Calculated properties

Q: What does r2SCAN+rVV10 with HSE06 band edges give for an iron atom occupying a vanadium lattice site in Se4 Tl3 V1 (No. 217) (in the growth environment that most promotes this defect) (remark: further charges may be stable)?
A: The defect formation energy E^f for a mid-gap Fermi level is 0.83 eV.

Q: What does r2SCAN give for Cu2Ga2Se3S (C2)?
A: The mean Cu Bader volume is 14.8 Å^3, the mean Ga Bader volume is 14.2 Å^3, the mean Se Bader volume is 28.3 Å^3 and the mean S Bader volume is 24.7 Å^3.

Task: estimate the r2SCAN result for Ti3CSe3 (P21/m).
Answer: interband ε2 at 3 eV 9.9 and interband ε2 at 5 eV 9.9

Task: estimate the RPBE result for Cu1 Nb2 Se12 Tl3 (No. 14) (remark: it relaxed far from the starting structure).
Answer: atomic volume 39.4 A^3/atom
Experiment gives it a volume of 26.09 Å³/atom (175 K, diffraction).